Simulation summary

| Compound | Space group | System | Functional | Remark | Result | experiment |
|---|---|---|---|---|---|---|
| GaWCN | P3m1 | on the lattice of AlWCN | AM05 | - | density of states within about 0.2 eV of the Fermi energy 0.236 states/eV per atom; Fermi velocity averaged over the Fermi surface 4.570 10⁵ m/s | - |
| Ta₃W₂Nb | P4/mmm, No. 123 | - | HSE03 | - | density of states within about 0.2 eV of the Fermi energy 0.888 states/eV per atom | - |
| TiAl3-type TaPd₃ | - | (001)-plane biaxial strain: +3%, cell clamped out of plane | revTPSS | - | density of states within about 0.2 eV of the Fermi energy 0.387 states/eV per atom; Fermi velocity averaged over the Fermi surface 5.038 10⁵ m/s; strain energy 41.22 meV atom⁻¹; mean in-plane stress (negative in compression) 13.68 GPa | - |
| CaAlLaGa | F-43m | - | LAK | - | density of states within about 0.2 eV of the Fermi energy 0.621 states/eV per atom; Fermi velocity averaged over the Fermi surface 5.388 10⁵ m/s | - |
| IrSnSe₄ | C2/m, No. 12 | (100) in-plane biaxial strain of +1.6% | rVV10 | - | density of states within about 0.2 eV of the Fermi energy 0.688 states/eV per atom; strain energy 4.939 meV atom⁻¹; mean in-plane stress (negative in compression) 2.005 GPa | - |
| Hf₂FeN | R3̄m, No. 166 | - | LDA | - | density of states within about 0.2 eV of the Fermi energy 0.525 states/eV per atom; Fermi velocity averaged over the Fermi surface 3.019 10⁵ m/s; spin polarization ratio near the Fermi energy -4.13 %; largest local spin magnetic moment μ_spin 1.177 μ_B | - |
| Zr₃Ta₂AlC₂ | P3m1, No. 156 | - | LDA | - | density of states within about 0.2 eV of the Fermi energy 0.661 states/eV per atom | - |
| CdZnS₂ | P4/mmm, No. 123 | - | r2SCAN | - | density of states within about 0.2 eV of the Fermi energy 0.149 states/eV per atom | - |
| ScCoSi | P4/nmm, No. 129 | at the lattice parameters of LuCoSi | HSE06 | - | density of states within about 0.2 eV of the Fermi energy 0.242 states/eV per atom | - |
| TiNbGa2As2 | P4mm | on the lattice of TiNbSi2As2 | HISS | - | density of states within about 0.2 eV of the Fermi energy 0.338 states/eV per atom | - |
| Ag₄CuS₂ | R3̄m, No. 166 | (0001)-oriented surface, 7.1 Å slab | r2SCAN | - | density of states within about 0.2 eV of the Fermi energy 0.470 states/eV per atom | - |
| YCoSi | P4/nmm, No. 129 | (100)-oriented surface, 7.8 Å slab | r2SCAN | - | density of states within about 0.2 eV of the Fermi energy 0.585 states/eV per atom | - |
| Nb₂C (diniobium carbide) | P3̄m1, No. 164 | - | HISS | - | density of states within about 0.2 eV of the Fermi energy 0.224 states/eV per atom; Fermi velocity averaged over the Fermi surface 4.377 10⁵ m/s | - |
| CoNi | R3̄m, No. 166 | - | r2SCAN | - | density of states within about 0.2 eV of the Fermi energy 1.019 states/eV per atom; Fermi velocity averaged over the Fermi surface 3.793 10⁵ m/s; spin polarization ratio near the Fermi energy -73.60 %; largest local spin magnetic moment μ_spin 1.928 μ_B | CoNi (alloy, Fm-3m): ordered moment 1.8 μB (for Co, neutron diffuse scattering) |
| Ru₂CuAl₃ | Amm2, No. 38 | - | BLYP | - | density of states within about 0.2 eV of the Fermi energy 0.446 states/eV per atom | - |
| tetragonal YC2 | I4/mmm | -1% biaxial strain in the (001) plane | WC+SOC | - | density of states within about 0.2 eV of the Fermi energy 0.260 states/eV per atom; Fermi velocity averaged over the Fermi surface 9.188 10⁵ m/s | - |
| ZrTa4Mo | Amm2 | -3% biaxial strain in the (010) plane | SCAN+rVV10 | - | density of states within about 0.2 eV of the Fermi energy 1.273 states/eV per atom | - |
| ZrNiGe | P63mc | - | PBEsol | - | density of states within about 0.2 eV of the Fermi energy 0.266 states/eV per atom; isotropic shear modulus μ (Hill approximation) 90.65 GPa; E_VRH 228.0 GPa; elastic tensor component C11 283.3 GPa; elastic tensor component C12 117.3 GPa; elastic tensor component C13 96.68 GPa | - |
| CdCaTe₂ | P4/mmm, No. 123 | - | vdW-DF3-opt1 | - | density of states within about 0.2 eV of the Fermi energy 0.303 states/eV per atom; Fermi velocity averaged over the Fermi surface 3.726 10⁵ m/s; isotropic shear modulus μ (Hill approximation) 21.75 GPa; E_VRH 56.41 GPa; elastic tensor component C11 75.64 GPa; elastic tensor component C12 39.61 GPa | - |
| ScMo₅ | C2/m, No. 12 | (001) in-plane biaxial strain of +1.5% | vdW-DF3-opt2 | - | density of states within about 0.2 eV of the Fermi energy 0.695 states/eV per atom | - |
| CaLaRu₄Ge₄ | P4/mmm, No. 123 | at the lattice parameters of CaLaCo₄Ge₄ | r2SCAN | - | density of states within about 0.2 eV of the Fermi energy 0.639 states/eV per atom | - |
| Mg₃RhGa₂ | Immm, No. 71 | - | HSE06 | doubtful: it relaxed to a cell whose proportions differ from the given one's by over 8% | density of states within about 0.2 eV of the Fermi energy 0.348 states/eV per atom | - |
| Y₃PdNiCuAl₃ | P6̄, No. 174 | - | r2SCAN | - | density of states within about 0.2 eV of the Fermi energy 0.691 states/eV per atom | - |
| SrPd₂Si₂ | I4/mmm, No. 139 | - | HSE06 | - | density of states within about 0.2 eV of the Fermi energy 0.465 states/eV per atom | - |
| CoBiSe | Pmn2₁, No. 31 | at the lattice parameters of CoBiTe | r2SCAN+rVV10 | - | density of states within about 0.2 eV of the Fermi energy 0.353 states/eV per atom | - |
| ZrAuGa₂ | P4/mmm, No. 123 | - | r2SCAN | - | density of states within about 0.2 eV of the Fermi energy 0.338 states/eV per atom; Fermi velocity averaged over the Fermi surface 6.838 10⁵ m/s | - |
| AlHfIr₂ | Fm3̄m, No. 225 | at the lattice parameters of MgHfIr₂ | HSE06 | - | density of states within about 0.2 eV of the Fermi energy 0.744 states/eV per atom; Fermi velocity averaged over the Fermi surface 3.677 10⁵ m/s | - |
| TiPt₂Se₄Te₂ | P3̄m1, No. 164 | ε_[112̄0] = +2%, uniaxial | HSE06+D3(BJ) | - | density of states within about 0.2 eV of the Fermi energy 0.175 states/eV per atom; spin polarization ratio near the Fermi energy 48.02 %; largest local spin magnetic moment μ_spin 0.386 μ_B; strain energy 2.236 meV atom⁻¹; longitudinal stress in uniaxial tension (+) or compression (−) 1.966 GPa | - |
| TaNb₃O₈ | Immm, No. 71 | (001)-oriented surface, 3.5 Å slab | r2SCAN | - | density of states within about 0.2 eV of the Fermi energy 0.552 states/eV per atom | - |
| TaCu₆Ni₂ | C2/m, No. 12 | - | r2SCAN | - | density of states within about 0.2 eV of the Fermi energy 0.384 states/eV per atom | - |
| TiCuGe | P4/nmm, No. 129 | at the lattice parameters of ZrCuGe | r2SCAN | - | density of states within about 0.2 eV of the Fermi energy 0.563 states/eV per atom; direction-averaged ωp 3.822 eV; ħω_p,ab 3.834 eV; ħω_p,c 3.799 eV; ⟨ρλ⟩ (orientational average) 14.50 10⁻¹⁶ Ω m²; basal-plane ρλ 14.94 10⁻¹⁶ Ω m² | - |
| Zr₅Mo | P4/mmm, No. 123 | (101)-oriented surface, 6.4 Å slab | LDA | - | density of states within about 0.2 eV of the Fermi energy 1.419 states/eV per atom | - |